{"formula": "BaPdUO₆", "sg": "P3̄1c, no. 163", "xc": "r2SCAN", "cell volume per atom [Å3/atom]": 16}
{"formula": "CeCuGeH", "sg": "P3̄m1, no. 164", "xc": "r2SCAN", "total magnetic moment per atom [μB/atom]": 0.0}
{"formula": "FeSn₄", "sg": "I4/mmm, no. 139", "xc": "r2SCAN", "asymptotic Curie temperature [K]": 73}
{"formula": "rutile-type RuO₂", "xc": "r2SCAN", "pressure shift rate of the highest-frequency vibrational mode [cm-1/GPa]": 5.0, "−d ln ω_max/d ln V": 1.85, "γ_min for phonon modes with ω ≥ 50 cm-1": -2.9, "bulk modulus [GPa]": 261, "lab value": "bulk modulus 270 GPa (single crystal, high-pressure single-crystal X-ray diffraction)"}